DFT results

Calculations on lutetium pyrogermanate in P-1 with r2SCAN yield an energy above the convex hull of 52 meV atom⁻¹, a cohesive energy of 6.08 eV/atom and a mass density of 7.51 g/cm³.
With MS2, we obtain for chalcostibite copper antimony disulfide a V/N of 20.4 Å³/atom. Experiment gives it a volume of 20.69 Å³/atom (diffraction).
Calculations on TaCrSi in P-62m with r2SCAN yield a n(Ta 5d) per atom summed over filled states of 4.1, an occupied Ta 5d band centre relative to EF of -2.91 eV, a n(Cr 3d) per atom summed over filled states of 5.4, an occupied Cr 3d band centre relative to EF of -1.68 eV, a n(Si 3p) per atom summed over filled states of 2.9 and an occupied Si 3p band centre relative to EF of -3.98 eV.
With r2SCAN with spin–orbit coupling, we obtain for holes in CaHfGe2O7 in C2 a Seebeck coefficient at 300 K and a carrier concentration of 1e+18 cm⁻³ of 675 uV/K, a Seebeck coefficient at 300 K and a carrier concentration of 1e+19 cm⁻³ of 477 uV/K, a Seebeck coefficient at 300 K and a carrier concentration of 1e+20 cm⁻³ of 285 uV/K and a Seebeck coefficient at 300 K and a carrier concentration of 1e+21 cm⁻³ of 128 uV/K.
With r2SCAN, we obtain for Zn3Se2S in Cc a zinc phonon band centre of 148 1/cm, a selenium phonon band centre of 164 1/cm and a sulfur phonon band centre of 269 1/cm.
Calculations on yttrium dodecaboride in Fm-3m with r2SCAN yield a calculated band-gap energy of 0.00 eV. In experiments on it, the band gap is 0 eV (a metal, no gap).
With r2SCAN, we obtain for Rh₃Se₈ in R-3 an electron–phonon coupling constant times mean square phonon energy (r2SCAN, including any spin–orbit correction) of 101 meV² and an Allen-Dynes logarithmic average frequency ωln (r2SCAN, any SOC correction included) of 17.5 meV.
With r2SCAN with spin–orbit coupling, we obtain for conduction electrons in Ca₂P₂Se₆ in P2₁/c a Seebeck coefficient at 300 K and a carrier concentration of 1e+18 cm⁻³ of -611 uV/K, a Seebeck coefficient at 300 K and a carrier concentration of 1e+19 cm⁻³ of -413 uV/K, a Seebeck coefficient at 300 K and a carrier concentration of 1e+20 cm⁻³ of -226 uV/K and a Seebeck coefficient at 300 K and a carrier concentration of 1e+21 cm⁻³ of -89 uV/K.
Calculations on tungsten dinitride in P-6m2 (under biaxial strain of +2.4% in the (10-10) plane) with PBEsol (remark: doubtful) yield a static dielectric constant κ of 14.5.
With HSEsol, we obtain for germanium ditelluride in I-42d a formation energy from the elements of -0.03 eV/atom.
Calculations on Rb2K4Co2O5 in P42/mnm with r2SCAN+U yield a formation energy from the elements of -1.36 eV/atom.
Calculations on VP2S6 in P1 with r2SCAN+rVV10 yield a vibrational Helmholtz free energy at 50 K of 51 meV atom⁻¹, a vibrational Helmholtz free energy at 100 K of 49 meV atom⁻¹, a vibrational Helmholtz free energy at 200 K of 36 meV atom⁻¹, a vibrational Helmholtz free energy at 298 K of 15 meV atom⁻¹, a vibrational Helmholtz free energy at 600 K of -89 meV atom⁻¹ and a vibrational Helmholtz free energy at 1000 K of -285 meV atom⁻¹.
Calculations on Mg3V2Si4O14 in C2/c with r2SCAN+U shifted to the HSE06 gap yield a refractive index extrapolated to infinite wavelength of 1.73, a high-frequency dielectric constant of 3.00, a n(589 nm) of 1.77, a double refraction at long wavelengths of 0.101, a Δn(589 nm) of 0.152 and a νd of 18.
With HSE06, we obtain for a native Cu interstitial in monoclinic Cu₂SiS₃ a charge-state transition level (+/-) referenced to the VBM of 1.76 eV and a charge-state transition level (+/-) under the CBM of 0.69 eV.
With r2SCAN+rVV10, we obtain for BaTm₂Se₄ in Pnma a vibrational Helmholtz free energy at 50 K of 22 meV atom⁻¹, a vibrational Helmholtz free energy at 100 K of 16 meV atom⁻¹, a vibrational Helmholtz free energy at 200 K of -9 meV atom⁻¹, a vibrational Helmholtz free energy at 298 K of -46 meV atom⁻¹, a vibrational Helmholtz free energy at 600 K of -203 meV atom⁻¹ and a vibrational Helmholtz free energy at 1000 K of -471 meV atom⁻¹.
Calculations on ZrGe₂O₆ in P-31m with PBEsol yield an incompressibility of 225 GPa.
Calculations on the (001) facet of Ru₃PtAl₄ in Pmmm with the study of adsorption in the RPA (on RPBE's orbitals and structures) yield a RPA site-preference energy of CO (top minus best other site) of -0.51 eV.
With a dielectric-dependent hybrid with spin–orbit coupling, we obtain for the SrTi0.5Hf0.5O3/AgSb0.25Nb0.75O3 heterojunction, (001) orientation, at the in-plane lattice constant of AgSb0.25Nb0.75O3 (remark: this method failed a lab check: barrier for electrons) an electron barrier from SrTi0.5Hf0.5O3 into AgSb0.25Nb0.75O3 of -1.495 eV.
With r2SCAN, we obtain for Na₂TlW₂Mo₂O₁₂ in P-4m2 a minimum principal-axis plasma energy ħω_p,min of 4.68 eV, an intermediate-to-maximum principal plasma frequency ratio of 1, a total solar absorptance of a smooth, flat surface of 50 %, a visible light transmittance of a film 200 nm thick of 7 %, a plasmonic FOM (−Re ε/Im ε) at 555 nm of 0.00 and a R at 555 nm of 12 %.
Calculations on Ca₂BeSi₂O₇ in P-42₁m (at 600 kelvin) with r2SCAN yield a wavenumber below which modes carry 50% of the heat in a polycrystal with 100 nm grains of 104 1/cm and a wavenumber below which modes carry 90% of the heat in a polycrystal with 100 nm grains of 615 1/cm.
Calculations on half-Heusler YNiSb with r2SCAN yield an energy offset between the first and second valence bands of 0.00 eV.
With r2SCAN, we obtain for Cs₂PbTa₆Cl₁₈ in R-3 a n(Cs 5p) per atom summed over filled states of 6.0, a band center ε_5p − E_VBM of occupied Cs states of -8.68 eV, a n(Pb 6s) per atom summed over filled states of 2.0, a band center ε_6s − E_VBM of occupied Pb states of -7.84 eV, a n(Pb 6p) per atom summed over filled states of 1.2 and a n(Ta 5d) per atom summed over filled states of 3.5.
With LDA, we obtain for Si at the Sn position in L12 Pd₃Sn in Pm-3m (substitution level 1/8) a calculated energy gap between occupied and unoccupied states of 0.000 eV.
With r2SCAN+rVV10 with HSE06 band edges, we obtain for F at the Te position in Ag₂Al₂Te₃Se in C2 (crystallographic site 2a located at 0, 0.71, 0) a charge-state transition level (+/-) referenced to the VBM of 1.07 eV and a charge-state transition level (+/-) under the CBM of 1.00 eV.
With HSE06, we obtain for the (001) facet of monoclinic wolframite-type copper tungstate (10.0 Å thick film) (remark: not the ground state) a total magnetic moment per atom of 0.17 μ_B/atom.
Calculations on ScIn3S6 in P21/m (at 300 K) with r2SCAN yield a κph ∥ a of 1.2 W/mK, a LTC along the b-axis of 1.5 W/mK and a κph ∥ c of 0.75 W/mK.
Calculations on a CdZnTe₂ (100) (P-4m2) [zincblende (110)]/Sc₂S₃ (001) (Fddd) junction with r2SCAN+rVV10 with HSE06 band edges yield a hole barrier from CdZnTe₂ into Sc₂S₃ of 0.84 eV and an electron barrier from Sc₂S₃ into CdZnTe₂ of 0.44 eV.
Calculations on CrGa₃ in P4₂/mnm with HSE06 yield a calculated minimum vertical gap between the valence and conduction bands of 0.85 eV and a calculated band gap including spin-orbit coupling of 0.55 eV.
With r2SCAN with spin–orbit coupling, we obtain for holes in the valence band of Ca₆TiO₈ in Fm-3m a Seebeck coefficient at 600 K and a carrier concentration of 1e+18 cm⁻³ of 823 uV/K, a Seebeck coefficient at 600 K and a carrier concentration of 1e+19 cm⁻³ of 625 uV/K, a Seebeck coefficient at 600 K and a carrier concentration of 1e+20 cm⁻³ of 427 uV/K and a Seebeck coefficient at 600 K and a carrier concentration of 1e+21 cm⁻³ of 234 uV/K.
With HSE06, we obtain for Al vacancy in Sr6Sc2Al4O15 in C2 (site 4c at 0.19 0.04 0.76) (remark: further charges may be stable) a charge-state transition level (3+/+) referenced to the VBM of 1.16 eV, a charge-state transition level (3+/+) under the CBM of 4.62 eV, a charge-state transition level (+/-) referenced to the VBM of 1.88 eV, a charge-state transition level (+/-) under the CBM of 3.89 eV, a charge-state transition level (-/3-) referenced to the VBM of 2.00 eV and a charge-state transition level (-/3-) under the CBM of 3.77 eV.
With r2SCAN+rVV10 shifted to the HSE06 gap, we obtain for C₁₃H₂₀N₂O₅ in C2/c a direct absorption onset at α = 1 μm⁻¹ of 4.65 eV, a calculated offset of the absorption onset above the band gap of 0.25 eV, a direct absorption onset at α = 10 μm⁻¹ of 5.41 eV, an optical absorption coefficient for vertical transitions at a wavelength of 589 nm of 0.00 per μm and a theoretical maximum power conversion efficiency of a 0.5 μm thick solar cell from direct absorption of 0.0 %.
Calculations on AuPb₂/β-Ga₂O₃ (001) with r2SCAN yield a specific interfacial energy of 1.27 J/m^2.